DFT results

fergusonite LaNbO4 (C2/c), +1% biaxial strain in the (010) plane by optB86b-vdW → calculated band gap 3.83 eV [measured: unstrained LaNbO4 (monoclinic fergusonite, C2/c): band gap = 4.35 eV (powder, UV-vis diffuse reflectance)]
wurtzite GaSb (P6₃mc) by DFT-HSE06 → calculated band gap 0.74 eV [measured: GaSb (P63mc): band gap = 0.84 eV (nanostructure, monochromated valence EELS onset)]
HfPt₉Zn₂ (P4/mmm) by DFT-r2SCAN → calculated band gap 0.00 eV
InTlAl₃Sb₅ (Imm2) by DFT (LDA) (remark: doubtful: the gap is so narrow that the bands may be crossed or inverted) → calculated band gap 0.10 eV
CaTh₃N₄ (Pm-3m) by DFT-r2SCAN → calculated band gap 0.00 eV
BaPaZnP₃ (P2₁/m) by DFT-HSE06 → calculated band gap 1.30 eV
Ba₂CaO₂I₂ (I4/mmm) by DD-RSH-CAM with spin-orbit coupling → calculated band gap 5.57 eV
TiNi₂Si₃(1 0 1) surface (I4/mmm), 3.7 Å film by r2SCAN+rVV10 → calculated band gap 0.00 eV
RbHoSe₂ (R-3m) by GW (G0W0 from r2SCAN) (remark: 4f levels left out) → calculated band gap 3.55 eV
IrAsP (P2₁/c) by DFT-HSE06 → calculated band gap 1.32 eV
Cs₂SrCaCl₆ (Fm-3m) by DFT-HSE06 → calculated band gap 6.61 eV
HgZnNi₂F₈ (Cmmm) by r2SCAN+U → calculated band gap 2.98 eV
Cs₂CrTiS₄ (Fddd) by r2SCAN+rVV10 → calculated band gap 0.32 eV
BaPd₂SnS₄ (I-42m) by DFT-r2SCAN → calculated band gap 0.00 eV
Na2CaI2Br2 (C2/m) by DFT-HSE06 → calculated band gap 4.21 eV
MgBe₂Te₃ (Cmc2₁) by DFT-HSE06 → calculated band gap 3.16 eV
Rb2ZrS3 (Cmcm) by DFT-HSE06 → calculated band gap 2.62 eV
Ca2AuP2 (C2/m) by DFT-r2SCAN → calculated band gap 0.00 eV
Ce₂YSc₃P₆ (C2/m) by DFT-HSE06 → calculated band gap 0.00 eV
MgZnAs₂ (P2₁/c) by DFT-HSE06 → calculated band gap 0.99 eV
RhCu₂In(1 0 0) surface (I-4m2), 7.8 Å film by DFT-HSE06 → calculated band gap 0.00 eV
La₃OsO₈ (P-1) by DFT-HSE06 → calculated band gap 1.43 eV
Cs₂Ag₂PuSe₄ (C2/m) by DFT-HSE06 → calculated band gap 0.73 eV
α-Zn3P2 (P42/nmc), on the r2SCAN structure by PBE0 → calculated band gap 1.81 eV [measured: band gap = 1.5 eV]